| crystal | space group | case | method | volume [Å³ per atom] | experiment |
|---|---|---|---|---|---|
| Hf₃Ni₃Sb₄ | No. 220 | - | PBE | 18.9 | - |
| benitoite-type KZnP₃O₉ | - | - | r²SCAN | 13.3 | - |
| ordered CdTe₀.₅Se₀.₅ | No. 115 | - | r2SCAN+rVV10 | 31.4 | - |
| YScAlN₃ | No. 156 | -3% (0001) biaxial strain | PW91 | 10.9 | - |
| EuIr₄B₄ | No. 86 | - | r²SCAN | 12.9 | volume 12.84 Å³/atom (diffraction) |
| SrHgO₂ | No. 166 | - | r²SCAN | 20.2 | SrHgO2 (P3221): volume 20.14 Å³/atom (diffraction) |
| AuCuIn | No. 216 | - | PBEsol | 19.6 | - |
| ordered Mg₀.₅Zn₀.₅O | No. 187 | +2% (0001) biaxial strain | PET-MAD-S 1.6 (machine-learned potential) | 11.4 | - |
| BAlN₂ | No. 115 | - | MS2 | 8.1 | - |
| B20 PtGa | - | - | PBE | 15.4 | - |
| KAcS₂ | No. 194 | - | r2SCAN+rVV10 | 30.9 | - |
| GaAl₂PN₂ | No. 8 | - | PBEsol | 13.4 | - |
| LiCa₃ | No. 221 | - | PBEsol | 36.3 | - |
| CaAl2Si2-type BaCd2As2 | P-3m1 | - | PET-OMat-S (machine-learned potential) | 28.5 | - |
| cubic Na₂S | - | under 8 GPa | PBE | 19.8 | Na2S (Fm-3m) at ambient pressure: volume 23.39 Å³/atom (diffraction) |
| Sc2RhGa | P4/mmm | - | r²SCAN | 17.7 | - |
| purple plague (AuAl2) | Fm-3m | - | r²SCAN | 18.1 | volume 18.00 Å³/atom (diffraction) |
| Tl4HfS4 | Cc | - | PBE | 32.6 | Tl4HfS4 (P-1): volume 26.25 Å³/atom (296 K, diffraction) |
| chalcopyrite AgAlS₂ | - | - | r²SCAN | 21.2 | volume 20.80 Å³/atom (diffraction) |
| Mn₅CoGa₂ | No. 115 | - | r²SCAN | 13.6 | - |
| TlLaOSe | No. 164 | - | r²SCAN | 25.7 | - |
| ordered K₂Te₀.₅Se₀.₅ | No. 123 | - | PBEsol | 40.5 | - |
| 6R-PbI₂ | - | - | r2SCAN+rVV10 | 42.6 | volume 41.84 Å³/atom (diffraction) |
| Mg₂CdZn₃S₃Se₃ | No. 157 | - | r2SCAN+rVV10 | 22.8 | - |